DFT results

Within r2SCAN, HfFeP in P-62m is found to have an average QTAIM atomic volume of Hf of 12.6 Å^3, an average QTAIM atomic volume of Fe of 12.2 Å^3 and an average QTAIM atomic volume of P of 17.3 Å^3.

Tb2Cu(SO4)2(TeO3)2 in P-1 was studied in r2SCAN, where its shear modulus equals 35.9 GPa, its Young modulus equals 89.6 GPa, its Poisson's ratio (μ) equals 0.25, its volumetric mass density equals 5.45 g/cm3, its B equals 57.7 GPa and its A^U equals 0.71.

Within r2SCAN+SOC, the strontium aluminum antimonide SrAl$_2$Sb$_2$ in R$\bar{3}$m, No. 166 (remark: The undoped crystal's own electrons and holes change the coefficient by 10 μV/K or more up to 10¹⁸ per cm³ at 300 K, up to 10¹⁹ at 600 K and up to 10¹⁹ at 900 K, and the second set's often at heavier doping and lower temperature too. Those values, of which some even have their sign reversed, hang on the gap, and on giving electrons and holes the same relaxation time. r2SCAN usually makes a gap too narrow. HSE06 gives these bands a gap of 0.29 eV) is found to have an intrinsic conductivity per unit relaxation time (σ/τ) at T = 300 K of 0.26 ×10¹⁸ per Ω m s, an intrinsic conductivity per unit relaxation time (σ/τ) at T = 600 K of 1.6 ×10¹⁸ per Ω m s and an intrinsic conductivity per unit relaxation time (σ/τ) at T = 900 K of 3.9 ×10¹⁸ per Ω m s.

Within r2SCAN, a (110)-oriented surface of indium aluminum nitride InAlN$_2$ in I$\bar{4}$2d, No. 122 (top layer N, then InAl) is found to have a surface energy per unit area of 1.99 J m-2.

Within r2SCAN+rVV10, the francium silver copper selenide FrAg$_2$CuSe$_2$ in C2/m, No. 12 is found to have a mean atomic volume of 31.8 Å³ per atom.

Within r2SCAN+SOC, the vanadium molybdenum oxide V$_2$MoO$_8$ in C2/m, No. 12 (remark: The undoped crystal's own electrons and holes change the coefficient by 10 μV/K or more up to 10²⁰ per cm³ at 300 K, up to 10²¹ at 600 K and up to 10²¹ at 900 K, and the second set's often at heavier doping and lower temperature too. Those values, of which some even have their sign reversed, hang on the gap, and on giving electrons and holes the same relaxation time. r2SCAN usually makes a gap too narrow) is found to have a carrier concentration n = p in the undoped material at 300 K of 6.8e+18 cm⁻³, a carrier concentration n = p in the undoped material at 600 K of 4e+19 cm⁻³ and a carrier concentration n = p in the undoped material at 900 K of 8.6e+19 cm⁻³.

the calcium nickel iridium oxide Ca$_{15}$NiIr$_4$O$_{24}$ in C2, No. 5 was studied in r2SCAN+U, where its mean atomic volume equals 12.6 Å³ per atom.

Within r2SCAN, the magnesium tantalum oxide Mg$_3$Ta$_2$O$_8$ in C2/c, No. 15 is found to have a B of 106 GPa.

the lithium radium yttrium oxide LiRaYO$_3$ in Cmcm, No. 63 was studied in HSE06, where its calculated smallest direct band-gap energy E$_g$,dir equals 4.79 eV, its calculated electronic band gap E$_g$ with SOC included equals 4.54 eV and its calculated direct gap E$_g$,dir with spin-orbit coupling included equals 4.74 eV.

Within r2SCAN, K$_3$Gd(PO$_4$)$_2$ in P2$_1$/m, No. 11 is found to have a ⟨μ$_{spin}$(Gd)⟩ including induced moments of 7 μB.

BiSc4Se3 in Pmmm was studied in r2SCAN, where its shear modulus equals 43.2 GPa, its Young modulus equals 110 GPa, its Poisson's ratio (μ) equals 0.27, its volumetric mass density equals 5.88 g/cm3, its B equals 79.4 GPa and its A^U equals 1.5.

the C49 TiGe$_2$(010) surface was studied in r2SCAN, where its r2SCAN energy change on adsorption of H$_2$O without dissociation equals -0.74 eV.

the titanium nitride Ti$_6$N in P$\bar{3}$1m, No. 162 was studied in r2SCAN, where its shear modulus equals 78 GPa and its Young modulus equals 197 GPa.

Within PBEsol, Ca3Al2Te6 in R3 (-1% biaxial strain in the (0001) plane) is found to have a min. optical phonon freq. at Γ (imag. as negative) of 36.44 cm⁻¹.

W on the N site (WN) in yttrium tungsten nitride YWN$_3$ in P2$_1$/m, No. 11 (2e site (0.07, 0.25, 0.65), in equilibrium with the decomposition products of the host) was studied in r2SCAN with HSE06 band edges (remark: further charges may be stable), where its defect formation energy at the valence band maximum (q = +2) equals 1.99 eV, its defect formation energy at the valence band maximum (q = +1) equals 3.78 eV, its defect formation energy at the valence band maximum (q = 0) equals 6.14 eV and its defect formation energy at the valence band maximum (q = -1) equals 8.72 eV.

Within r2SCAN, Zr2Au2Ga3 in Cmcm is found to have an average QTAIM atomic volume of Zr of 15.8 Å^3, an average QTAIM atomic volume of Au of 21.0 Å^3 and an average QTAIM atomic volume of Ga of 18.0 Å^3.

Ti5Pt3Ni2Ge5 in C2 (at 5 GPa) was studied in HSE06, where its calculated band gap equals 1.08 eV.

the Nb-Mn-Ru compound NbMnRu$_2$ in P4/mmm, No. 123 was studied in PBEsol, where its min. optical phonon freq. at Γ (imag. as negative) equals 133.9 cm⁻¹.

Ho$_3$CuGeS$_7$ in P6$_3$, No. 173 (at 300 kelvin) was studied in r2SCAN, where its phononic part of the thermal conductivity for heat flow along the crystallographic a axis equals 1.8 W/m-K, its κ$_{lat}$ (b axis) equals 1.8 W/m-K and its lattice thermal conductivity along [001] equals 2.1 W/m-K.

Within r2SCAN+rVV10, the lanthanum zinc nitride La$_3$ZnN in Pnma, No. 62 (remark: metallic, and in good metals electrons carry most of the heat) is found to have an electronic thermal conductivity at 300 K from the Wiedemann–Franz law (PBEsol) of 4.2 W/m-K, a ratio of bulk to shear moduli (K/G) of 2.37, a longitudinal elastic wave velocity (v$_l$) of 4.00 km/s, a shear sound velocity of 2.08 km/s, an average sound velocity of 2.33 km/s, a T$_{Debye}$ of 235 K and a κ$_L$,min of 0.52 W/m-K.

the barium uranium oxide BaU$_2$O$_7$ in I4$_1$/amd, No. 141 was studied in r2SCAN, where its shear modulus equals 41.4 GPa, its Young modulus equals 106 GPa, its Poisson's ratio (μ) equals 0.28, its volumetric mass density equals 7.84 g/cm3, its B equals 72.3 GPa and its A^U equals 0.68.

Within r2SCAN with HSE06 band edges, an O-site vacancy (VO) in lithium niobium oxide Li$_3$NbO$_4$ in P2/c, No. 13 (4g site at (0.26, 0.14, 0.02), under growth conditions most favorable to the defect) is found to have an energy of defect formation with the Fermi level at the gap centre of -0.23 eV.

Within r2SCAN+rVV10, Li4ZnP2 in R3m is found to have a bulk elastic modulus of 55 GPa.

A neutral Ta-on-Ti antisite in TiTaB3 in Cmcm (50-atom cell) was studied in PBEsol, where its mean density of states in a window of roughly ±0.4 eV centred on E$_F$ equals 0.195 states/eV per atom.

Within r2SCAN, the indium gallium aluminum phosphide InGa$_5$AlP$_7$ in R3m, No. 160 is found to have a heat of formation of -0.52 eV atom⁻¹.

Within HSE06, Fr$_4$AtBr$_3$ in Cmmm, No. 65 is found to have a calculated band gap of 4.17 eV.

tetragonal LaNbO$_4$ was studied in GW (G0W0@r2SCAN), where its calculated band gap equals 6.41 eV. Experimentally, LaNbO4 (monoclinic fergusonite, C2/c) has a band gap of 4.35 eV (powder, UV-vis diffuse reflectance).

the gadolinium manganese silicide GdMnSi in P4/nmm, No. 129 was studied in r2SCAN, where its bulk elastic modulus equals 80 GPa.

Within r2SCAN, the strontium calcium sulfide SrCa$_2$S$_3$ in P$\bar{3}$m1, No. 164 (at 600 kelvin) is found to have a lattice thermal conductivity κ$_L$ of 4.2 W/m-K, an isotopically pure lattice thermal conductivity of 4.2 W/m-K, a polycrystalline lattice thermal conductivity (100 nm grain size) of 3.2 W/m-K, a thermal diffusivity due to phonons of 2.5 mm²/s, a constant-volume heat capacity of 1.66 MJ/(m³ K) and an anharmonic linewidth/frequency (heat-capacity-weighted, %) of 2.3.

the Mg-Zr-Zn compound Mg$_3$Zr$_{12}$Zn in P4/mmm, No. 123 was studied in r2SCAN, where its ρλ product along the least favorable axis equals 25.4 ×10⁻¹⁶ Ω m².

Within r2SCAN+rVV10, C$_9$H$_{13}$NO$_3$ in P$\bar{1}$, No. 2 is found to have an E$_{hull}$ of 120 meV atom⁻¹, an E$_{coh}$ of 4.71 eV atom⁻¹ and a volumetric mass density of 1.51 g/cm3.

Within r2SCAN+rVV10, C$_4$H$_8$Br$_2$CuN$_2$O$_4$ in C2/c, No. 15 is found to have an effective mass of electrons of 23.00 m₀.